Calculated properties

In experiments on BiCl3 (phase not stated), the formation enthalpy is -379.1 kJ/mol (298 K). According to r²SCAN+D4, bismuth chloride (Pnma, no. 62) has a formation energy from the elements of -1.20 eV/atom.
According to DFT (r2SCAN), RuZr3N4 (I4/mmm) has a DOS near EF (about ±0.2 eV) of 0.415 states/eV per atom, a GH of 113.5 GPa, a Young's modulus E in the Hill approximation of 298.1 GPa, a C11 of 498.4 GPa, a C12 of 136.6 GPa and a C13 of 138.6 GPa.
In the lab, ZrO2 (P21/c) shows a band gap of 5.5 eV. According to r²SCAN+D3(BJ)-ATM, baddeleyite (zirconia) has a calculated energy band gap of 4.16 eV.
Experiment gives unstrained HfC (cubic, Fm-3m) a density of 12.7 g/cm³. At the DFT (PBEsol) level, rock-salt HfC (Fm-3m) (+1.5% uniaxial strain along [001]) shows a calculated density of 12.81 g/cc, a mean nearest-neighbour (NN) spacing of 2.298 Å, a d_min(C–first shell) of 2.298 Å, a longest C–X distance (X = first-shell neighbor) of 2.338 Å and an avg. transverse strain εT of -0.239 %.
At the r²SCAN+rVV10 level, mercury titanate (R-3c, no. 167) shows a formation energy from the elements of -2.16 eV/atom.
At the DFT (r2SCAN) level, CsUO3Cl (P21/m) shows a formation energy from the elements of -2.94 eV/atom.
At the DFT (r2SCAN) level, NaLi2TaSe4 (sodium lithium tantalum selenide) (I-42m, no. 121) shows a magnetic moment of 0.00 μB/atom.
At the DFT (PBEsol) level, Ca3PbTe4 (calcium lead telluride) (Pm-3m, no. 221) shows an electron effective mass m* of 0.13 m0.